{"formula": "rock-salt YN", "sg": "#225", "case": "[001] axis strained by +1.5%, remaining dimensions unchanged", "observed": "unstrained YN (Fm-3m): smallest direct gap = 1.45 eV (powder, optical absorption edge)", "xc": "hybrid DFT (HSE06)", "calculated smallest valence-to-conduction band gap at the same k-point [eV]": 1.553, "strain-induced change in total energy [meV/atom]": 3.234, "uniaxial stress (tension positive) [GPa]": 4.587}
{"formula": "tetragonal Na2N3I", "sg": "#127", "xc": "revM06", "calculated smallest valence-to-conduction band gap at the same k-point [eV]": 6.055}
{"formula": "Ba2Ga2TaNbO10", "sg": "P-1", "case": "+1.2% biaxial strain in the (001) plane", "xc": "DD-r2SCANH+SOC", "calculated smallest valence-to-conduction band gap at the same k-point [eV]": 5.742}
{"formula": "hexagonal AcCsSe2", "sg": "#194", "case": "(11-20)-plane biaxial strain: +1.6%, cell clamped out of plane", "xc": "PBE0", "calculated smallest valence-to-conduction band gap at the same k-point [eV]": 4.197}
{"formula": "tetragonal Al3BN2P2", "sg": "#115", "case": "(001) in-plane biaxial strain of +0.8%", "xc": "GW (G₀W₀@PBE)", "calculated smallest valence-to-conduction band gap at the same k-point [eV]": 1.403}
{"formula": "monoclinic CsI2", "sg": "#12", "case": "[010]–[100] shear strain: +6.75%", "xc": "HSEsol", "calculated smallest valence-to-conduction band gap at the same k-point [eV]": 2.489, "strain-induced change in total energy [meV/atom]": 1.802, "τ [GPa]": 0.160}
{"formula": "rhombohedral IrBO3", "sg": "#167", "xc": "DD-r2SCANH", "calculated smallest valence-to-conduction band gap at the same k-point [eV]": 3.511}
{"formula": "triclinic C3S8", "sg": "#2", "xc": "rVV10", "calculated smallest valence-to-conduction band gap at the same k-point [eV]": 1.451}
{"formula": "cubic RhTlCs2Cl6", "sg": "#225", "xc": "DFT (LDA)", "calculated smallest valence-to-conduction band gap at the same k-point [eV]": 1.497}
{"formula": "monoclinic Se", "sg": "#12", "case": "at p = 1 GPa", "observed": "Se (P3221) at ambient pressure: smallest direct gap = 1.95 eV (at an unstated temperature)", "xc": "LC-ωPBE", "calculated smallest valence-to-conduction band gap at the same k-point [eV]": 5.219}
{"formula": "monoclinic Na2I3Br", "sg": "#12", "xc": "hybrid DFT (HSE06)", "calculated smallest valence-to-conduction band gap at the same k-point [eV]": 2.554}
{"formula": "RbCu2I3", "sg": "Pnma", "case": "(001) surface, 16.6 Å film", "xc": "DFT (PBEsol)", "calculated smallest valence-to-conduction band gap at the same k-point [eV]": 2.116}
{"formula": "Pb8S5Se3", "sg": "Cm", "case": "Cm order with 42% unlike pairs", "xc": "DFT (PBEsol)", "calculated smallest valence-to-conduction band gap at the same k-point [eV]": 0.183}
{"formula": "orthorhombic N", "sg": "#20", "case": "at p = 1 GPa", "observed": "N2 (Pa-3): optical gap = 8.5 eV (film, 6 K, VUV absorption)", "xc": "HSE06+D3", "calculated smallest valence-to-conduction band gap at the same k-point [eV]": 9.535}
{"formula": "orthorhombic HgCd2Te3(100) surface", "sg": "#31", "case": "slab thickness = 4.6 Å", "xc": "HISS", "calculated smallest valence-to-conduction band gap at the same k-point [eV]": 2.689}
{"formula": "HInS2", "sg": "R3m", "xc": "DSH", "calculated smallest valence-to-conduction band gap at the same k-point [eV]": 3.905}